DFT results

rocksalt NaBr (Fm-3m) by revPBE -> lattice parameter along the a axis 6.174 angstrom; vs lab value: a = 5.94 Å (NaCl structure, x-ray diffraction)
In4Pb (C2/m) by DFT (r2SCAN) -> lattice parameter along the a axis 5.644 angstrom, unit-cell parameter b 3.513 angstrom, c 13.84 angstrom, ρ_calc 8.065 g/cm^3, nearest-neighbor distance averaged over all atoms 3.262 angstrom, average distance d_avg from Pb to the 12 nearest atoms 3.454 angstrom
InAl3PAs3 (Pmm2), -2% uniaxial strain along [010] by DFT (r2SCAN) -> lattice parameter along the a axis 4.052 angstrom, unit-cell parameter b 3.969 angstrom, c 11.58 angstrom, ρ_calc 4.025 g/cm^3, nearest-neighbor distance averaged over all atoms 2.446 angstrom, distance from arsenic to the closest atom in its first coordination shell 2.437 angstrom
ScAl2CNO (R-3m), -3% uniaxial strain along [11-20] by DFT (r2SCAN) -> lattice parameter along the a axis 3.214 angstrom, c 44.87 angstrom, ρ_calc 3.562 g/cm^3, nearest-neighbor distance averaged over all atoms 1.958 angstrom, distance from oxygen to the closest atom in its first coordination shell 1.858 angstrom, maximum first-shell bond length around oxygen 1.858 angstrom
Co7Ga (Fm-3m) by DFT (r2SCAN) -> lattice parameter along the a axis 7.100 angstrom, ρ_calc 8.952 g/cm^3, nearest-neighbor distance averaged over all atoms 2.510 angstrom
NaPuCO5 (P63/mmc) by DFT-PBEsol -> lattice parameter along the a axis 5.016 angstrom, c 9.301 angstrom, ρ_calc 5.884 g/cm^3, nearest-neighbor distance averaged over all atoms 1.672 angstrom, distance from sodium to the closest atom in its first coordination shell 2.828 angstrom, maximum first-shell bond length around sodium 2.943 angstrom
ZnSb2Te (R3m) by r2SCAN+D3(BJ) -> lattice parameter along the a axis 4.237 angstrom, c 23.96 angstrom
NaCrSi2O6 pyroxene by BEEF-vdW -> lattice parameter along the a axis 9.733 angstrom, unit-cell parameter b 8.804 angstrom, c 5.333 angstrom, interaxial angle β 107.56 deg; vs lab value: a = 9.567, b = 8.695, c = 5.263 Å (10 K, neutron powder diffraction, on the paper's own axes)
AgSbO3 (Fd-3m) by r2SCANh -> lattice parameter along the a axis 10.255 angstrom; vs lab value: a = 10.244 Å (298 K, diffraction)
rocksalt LaSe (Fm-3m) by r2SCAN0 -> lattice parameter along the a axis 6.087 angstrom; vs lab value: a = 6.06 Å (rock-salt)
BaPdI4O12 (P1), substitutional tin impurity at the iodine site (site 3 of 4), 12.5% Sn by DFT-PBEsol -> lattice parameter along the a axis 5.692 angstrom, unit-cell parameter b 7.396 angstrom, c 7.739 angstrom, average distance from the dopant site to its 3 nearest neighbors 2.012 angstrom, relative variation of the volume per atom -2.595 %
KLaTi2O6 (Amm2), substitutional selenium impurity at the oxygen site (site 3 of 3), 1 in 24 by DFT-PBEsol -> lattice parameter along the a axis 8.117 angstrom, unit-cell parameter b 5.509 angstrom, c 5.524 angstrom, average distance from the dopant site to its 2 nearest neighbors 2.396 angstrom, relative variation of the volume per atom 4.940 %
TlSe-type InGaTe2 (I4/mcm), Zn substituting for In, 25% Zn by DFT (r2SCAN) (remark: doubtful: the cell's symmetry or starting geometry may have kept it from a lower structure) -> lattice parameter along the a axis 8.332 angstrom, c 6.812 angstrom, average distance from the dopant site to its 10 nearest neighbors 3.470 angstrom, relative variation of the volume per atom -4.435 %
Mo2STe3 (Pm) by r2SCAN+rVV10 -> lattice parameter along the a axis 6.298 angstrom, unit-cell parameter b 3.378 angstrom, c 6.864 angstrom, ρ_calc 6.901 g/cm^3, nearest-neighbor distance averaged over all atoms 2.585 angstrom, β (conventional cell) 90.80 deg
CuAsSe (Pbcn) by DFT (r2SCAN) -> lattice parameter along the a axis 11.79 angstrom, unit-cell parameter b 6.783 angstrom, c 19.27 angstrom, ρ_calc 5.626 g/cm^3, nearest-neighbor distance averaged over all atoms 2.365 angstrom; vs lab value: a = 11.75, b = 6.79, c = 19.21 Å (diffraction, on the paper's own axes), density = 5.5 g/cm³ (single crystal, measured density)
Co4NiCu3 (R-3m) by DFT-PBEsol -> lattice parameter along the a axis 4.951 angstrom, c 12.13 angstrom